[DFT (r2SCAN)] CsMg2Pb2As3 (space group No. 47): density = 5.383 g/cm³, mean distance to the nearest neighbour = 2.930 Å, lattice constant a = 4.499 Å, lattice constant b = 5.084 Å, lattice constant c = 11.07 Å, mean distance from the Pb site to its 4 nearest neighbours = 2.910 Å
[hybrid DFT (HSE06)] columbite TiO2, point defect Co_Ti, 12.5% Co doping (remark: doubtful): calculated widest gap near the Fermi level = 1.760 eV; vs lab value: TiO2 (Pbcn): band gap 3.18 eV (powder, nanostructure, valence-loss EELS and UV-VIS diffuse reflectance)
[DFT (r2SCAN)] Co7NiP4 (space group No. 6): log moment slope with log volume = 1.70, hydrostatic bulk modulus = 207 GPa
[DFT (r2SCAN)] LiAc(CN2)2 (space group No. 11): electron density of states mass = 1.3 m_e, effective density of conduction states at 300 K = 3.9e+19 per cm³, distance to the next conduction band = 0.26 eV, hole mass = 2.2 m_e, hole density of states mass = 2.1 m_e, effective density of valence states at 300 K = 7.8e+19 per cm³
[hybrid DFT (HSE06)] Mn3(P2O7)2 (space group No. 1): calculated least direct gap = 1.47 eV
[PET-OMAD-S (machine-learned potential)] TaTiRu6 (space group P4/mmm): lowest optical phonon at the zone centre (negative if imaginary) = 112.6 cm⁻¹
[DFT (r2SCAN)] In4GaSn5 (space group Cmmm), 119Sn Mössbauer spectrum: mean isomer shift against CaSnO3 or SnO2 = 2.87 mm/s
[DFT (r2SCAN)] Cu2RuO5 (space group P2/m): largest atomic moment = 1.18 μB, magnetisation = 0.02 T, size of the spin polarisation at Fermi level = 1 %